Task: estimate the r2SCAN meta-GGA result for PtNi2Te6 (R-3).
Answer: average linear CTE at 300 K 10.61 ppm/°C, Gruneisen gamma at 300 K 0.633, C_P(T = 300 K) 220.68 J/(mol K) and entropy S at T = 298.15 K 362.25 J/(mol K)

Q: What does r2SCAN meta-GGA give for monoclinic Lu2O3 (C2/m)?
A: The vib. entropy (50 K) is 10.5 J/(mol K), the vib. entropy (100 K) is 34.0 J/(mol K), the vib. entropy (200 K) is 78.5 J/(mol K), the vib. entropy (298 K) is 115.5 J/(mol K), the vib. entropy (600 K) is 193.0 J/(mol K) and the vib. entropy (1000 K) is 254.5 J/(mol K).
Experiment gives Lu2O3 (Ia-3) a standard entropy of 109.9 J/(mol K) (298 K, low-temperature calorimetry).

Task: estimate the r2SCAN meta-GGA result for GaCo3Mg2 (R-3m).
Answer: E_above_hull 0.0 meV atom⁻¹, energy of cohesion 3.55 eV atom⁻¹, electronic density of states at the Fermi level N(E_F) 0.31 per eV per atom, γ_bare 4.38 mJ/(mol K²) and volumetric mass density 5.86 g/cc

Task: estimate the r2SCAN meta-GGA result for V10Ge6N (P-31m).
Answer: E_above_hull 0.0 meV atom⁻¹, energy of cohesion 4.95 eV atom⁻¹, electronic density of states at the Fermi level N(E_F) 0.68 per eV per atom, γ_bare 27.4 mJ/(mol K²) and volumetric mass density 7.04 g/cc

Q: What does r2SCAN meta-GGA give for Mg3SrSi2 (C2/m)?
A: The C_V at 50 K is 31.2 J/(mol K), the C_V at 100 K is 81.6 J/(mol K), the C_V at 200 K is 124.8 J/(mol K), the C_V at 298 K is 137.4 J/(mol K), the C_V at 600 K is 146.4 J/(mol K) and the C_V at 1000 K is 148.8 J/(mol K).

Q: What does r2SCAN meta-GGA give for CeLaSi3 (Cmcm)?
A: The E_above_hull is 16 meV atom⁻¹, the energy of cohesion is 5.12 eV atom⁻¹, the electronic density of states at the Fermi level N(E_F) is 0.53 per eV per atom, the γ_bare is 6.30 mJ/(mol K²) and the volumetric mass density is 5.34 g/cc.

Task: estimate the r2SCAN+rVV10 result for BaTeF (C2/m).
Answer: C_V at 50 K 33.0 J/(mol K), C_V at 100 K 55.2 J/(mol K), C_V at 200 K 68.4 J/(mol K), C_V at 298 K 71.7 J/(mol K), C_V at 600 K 74.1 J/(mol K) and C_V at 1000 K 74.7 J/(mol K)

Task: estimate the r2SCAN meta-GGA result for FePd2Pt6 (P42/mnm).
Answer: E_above_hull 4 meV atom⁻¹, energy of cohesion 5.38 eV atom⁻¹, electronic density of states at the Fermi level N(E_F) 0.84 per eV per atom, γ_bare 17.91 mJ/(mol K²), volumetric mass density 17.83 g/cc and energy of formation including the spin-orbit interaction -0.157 eV atom⁻¹

Q: What does r2SCAN meta-GGA give for Al4La (I4/mmm)?
A: The E_above_hull is 5 meV atom⁻¹, the energy of cohesion is 4.04 eV atom⁻¹, the electronic density of states at the Fermi level N(E_F) is 0.50 per eV per atom, the γ_bare is 5.90 mJ/(mol K²) and the volumetric mass density is 3.86 g/cc.
When it is measured, the density is 4.08 g/cm³ (tetragonal, X-ray density).

Q: What does r2SCAN meta-GGA give for GaIn3Pd4Sr2 (P-4m2)?
A: The E_above_hull is 63 meV atom⁻¹, the energy of cohesion is 3.68 eV atom⁻¹, the electronic density of states at the Fermi level N(E_F) is 0.47 per eV per atom, the γ_bare is 11.1 mJ/(mol K²) and the volumetric mass density is 7.42 g/cc.

Task: estimate the r2SCAN meta-GGA result for PuSn3 (Pm-3m).
Answer: E_above_hull 0.0 meV atom⁻¹, energy of cohesion 3.68 eV atom⁻¹, electronic density of states at the Fermi level N(E_F) 0.93 per eV per atom, γ_bare 8.76 mJ/(mol K²), volumetric mass density 9.77 g/cc and energy of formation including the spin-orbit interaction -0.403 eV atom⁻¹
In the lab, it shows a density of 9.96 g/cm³ (AuCu3 type, X-ray density).

Task: estimate the r2SCAN+rVV10 result for MnCuTe4 (P21/c).
Answer: E_above_hull 21 meV atom⁻¹, energy of cohesion 3.14 eV atom⁻¹, electronic density of states at the Fermi level N(E_F) 0.33 per eV per atom, γ_bare 4.74 mJ/(mol K²), volumetric mass density 6.86 g/cc and energy of formation including the spin-orbit interaction -0.206 eV atom⁻¹